Within DFT-HSE06, intermetallic PdCu₄ [No. 87] (+0.75% [001] uniaxial strain) is found to have a calculated band-gap energy of 0.00 eV.
Ba₂AuSe (barium gold selenide) [No. 63] was studied in vdW-DF3-opt2, where its calculated band-gap energy equals 0.00 eV.
Within DFT-HSE06, Sn₂Na₄Si₃O₁₂ [No. 167] is found to have a calculated band-gap energy of 5.22 eV.
In the lab, KCuZrSe3 (Cmcm) shows a band gap of 0.9 eV (powder, diffuse reflectance). Within an optimally tuned hybrid with spin-orbit coupling, KCuZrSe₃ (potassium copper zirconium selenide) [No. 63] is found to have a calculated band-gap energy of 1.25 eV.